Computed values

SnGeO4 [I-4m2, No. 119] by LAK → conduction-band effective mass 0.25 m_0
BaSbTe3 [P2_12_12_1, No. 19] by HSEsol → theoretical minimum direct band gap 0.93 eV, theoretical band gap in the presence of spin-orbit coupling 0.57 eV, ρ_calc 6.16 g/cm^3, formation energy ΔEcp relative to the most competing phases -13 meV/atom
Y5Zr3N8 (yttrium zirconium nitride) [R-3m, No. 166] by r²SCAN+rVV10 → ρ_calc 6.43 g/cm^3, formation energy ΔEcp relative to the most competing phases 4 meV/atom, E_coh 6.93 eV/atom, total DOS at the Fermi energy 0.21 per eV per atom
Fr2K4Fe2O5 (francium potassium iron oxide) [C2/m, No. 12] by HSE06 hybrid DFT → largest unsigned sphere-projected magnetic moment among iron sites 3.24 Bohr magnetons, largest unsigned sphere-projected magnetic moment among oxygen sites 0.14 Bohr magnetons
GaGeO3 [P-31m, No. 162] by G0W0 with spin-orbit coupling → theoretical bandgap 4.8 eV
P63mc BeO(11-20) on R3m Ga3PO7(11-20) by r²SCAN+rVV10 with HSE06 band edges → Ev(BeO) - Ev(Ga3PO7) 0.13 eV, Ec(BeO) - Ec(Ga3PO7) 4.26 eV
CuGa2AsSe2 [I-4m2, No. 119], Se vacancy defect by r²SCAN with HSE06 band edges (remark: further charges may be stable) → number of unpaired electrons in the 0 charge state 0.00, number of unpaired electrons in the -1 charge state 1, number of unpaired electrons in the -2 charge state 0.00
Zr3AlN [Cmcm], at 600 K by r2SCAN meta-GGA → median heat-carrier MFP 32 nm, median group velocity vg of the heat carriers 3.4 km s⁻¹, median lifetime of heat-carrying phonons 9.3 ps
MnSn2NbO8 (manganese tin niobium oxide) [Cmmm, No. 65] by r²SCAN+U → Mn-projected spin moment magnitude from a calculation with spin-orbit coupling 3.38 Bohr magnetons
cubic lanthanum(III) hydride, holes by r²SCAN + SOC (remark: The undoped crystal's own electrons and holes change the coefficient by 10 μV/K or more up to 10¹⁸ per cm³ at 300 K, up to 10¹⁹ at 600 K and up to 10²⁰ at 900 K, and the second set's often at heavier doping and lower temperature too. Those values hang on the gap, and on giving electrons and holes the same relaxation time. r2SCAN usually makes a gap too narrow. HSE06 gives these bands a gap of 0.21 eV) → Seebeck coefficient α for a doping density of 1e+18/cm³ at 300 K 92 μV/K, Seebeck coefficient α for a doping density of 1e+19/cm³ at 300 K 126 μV/K, Seebeck coefficient α for a doping density of 1e+20/cm³ at 300 K 34 μV/K
dicalcium stannate (Ca2SnO4) [Pmc2_1, No. 26] by r2SCAN meta-GGA → mean atomic volume 13 Å³ per atom [expt.: Ca2SnO4 (Pbam): volume 13.02 Å³/atom (diffraction)]
AlBN2 [P3m1], at 4 GPa by DFT (PBEsol) → mean atomic volume 8 Å³ per atom
rock salt nickelous oxide by r²SCAN+DMFT at 600 K → share of a single magnetic ion species in the poorer gap edge's states by dynamical mean field theory (DMFT) 0.00 %
CoRu [Pmma] by r2SCAN meta-GGA → DOS at the Fermi level 0.98 per eV per atom
C7H6ClFN2S [P-1, No. 2] by r²SCAN+rVV10 → modulus of the chlorine nuclear quadrupole coupling e²Qq/h 71.6 MHz, highest zero-field quadrupole resonance frequency of the Cl nuclei 35.8 MHz, Vzz(F) 27.8 ×10²¹ V/m², η of the EFG at F 0.16
TaNb3As4 (tantalum niobium arsenide) [C2, No. 5] by PET-OMAD-S (machine-learned potential) → vt (polycrystal) 2.933 km s⁻¹, Debye temperature from elastic constants 377.5 K
intermetallic AgIn2Ga2 [Ibam, No. 72] by r2SCAN meta-GGA → mean net atomic charge of Ag from Bader analysis -0.37 e, mean net atomic charge of In from Bader analysis 0.24 e, mean net atomic charge of Ga from Bader analysis -0.05 e
Ca2PBr [R-3m], on the lattice of Ca2PI by HSE06@PBE → theoretical bandgap 2.6 eV
Bi2Si2O7 [C2/m], interstitial O by r²SCAN with HSE06 band edges → zero-phonon line (ZPL) for electron capture at q = -1 2.22 eV, lattice relaxation energy for electron capture by the -1 charge state 1.33 eV, average phonon energy for electron capture in charge state -1 50 meV, Huang–Rhys factor (lower bound) for electron capture in the -1 charge state 26.5, classical barrier for nonradiative electron capture in the -1 charge state 0.15 eV, emission peak energy for radiative electron capture in charge state -1 0.89 eV
hexagonal MgB2 (10-11)/cubic NiO (100) Schottky contact, fit 2 by r²SCAN+rVV10 with HSE06 band edges (remark: this method failed a lab check: a barrier's change between two metals on one substrate) → Ec − EF at the interface 2.23 eV, EF − Ev at the interface 2.40 eV
intermetallic FeNi4 [I4/m, No. 87] by TM → density of states N(E) averaged over approximately EF ± 0.2 eV 1.176 states/eV per atom, spin polarization around the Fermi energy -73.20 %, maximum site-projected spin moment 2.800 Bohr magnetons
Pt7Ga3 [C2/m] by r2SCAN meta-GGA → second-order elastic constant C46 -5.5 GPa
CuCr5Se8 (copper chromium selenide) [F-43m, No. 216] by AM05 (remark: doubtful: it includes the strain energy of another functional's geometry) → ΔEf -0.4 eV/atom
TiTa2C2 [C2/c] by r2SCAN meta-GGA → bare intraband plasma frequency ħω_p 3.77 eV, lowest principal unscreened plasma frequency 2.95 eV, energy of the lowest plasmon mode 22.97 eV, fraction of incident sunlight absorbed by an opaque specimen 46 %, light transmittance τv of a 10 nm layer 24 %, width of the photon-energy range with hyperbolic dispersion 0.00 eV
ZnWO3F2 [Cmcm], Cl on O's site, site 8f at 0 0.16 0.11 by r²SCAN with HSE06 band edges → (0/+) CTL above the VBM 3.83 eV, (−/0) CTL above the VBM 4.90 eV
Mg2SO [Cmmm], +1.8% shear strain between [010] and [100] by r2SCAN meta-GGA → wavenumber of the lowest-lying optical phonon at the Brillouin zone centre (negative if imaginary) 62.78 cm^-1, orientationally averaged electronic relative permittivity εr,∞ 3.421, static refractive index n(0) averaged over directions 1.850
matlockite-type samarium oxide chloride by r2SCAN meta-GGA → mean atomic volume 18 Å³ per atom [expt.: volume 17.76 Å³/atom (diffraction)]
VMoF6 [R-3] by DFT (PBEsol) → bulk modulus B0 26 GPa
CuGa3O5 (copper gallium oxide) [P-3m1, No. 164] by r2SCAN meta-GGA → ρ_calc 6.13 g/cm^3, formation energy ΔEcp relative to the most competing phases 37 meV/atom, E_coh 4.75 eV/atom
filled skutterudite TbRu4P12 by r2SCAN meta-GGA → second-order elastic constant C11 313 GPa, second-order elastic constant C12 107 GPa, second-order elastic constant C44 110 GPa
tetragonal BiOCl (001)/orthorhombic PbCl2 (100) by r²SCAN+rVV10 → work of separation per unit area 0.379 J m-2, shortest distance across the interface 2.93 Å, dipole-induced potential shift at the interface 0.0611 eV
Ca2BN2H [Pnma, No. 62] by r²SCAN shifted to the HSE06 gap → long-wavelength refractive index 1.95, high-frequency relative permittivity 3.81, RI at 589 nm 2.01, long-wavelength birefringence 0.191, optical birefringence at 589 nm 0.218, Abbe value 24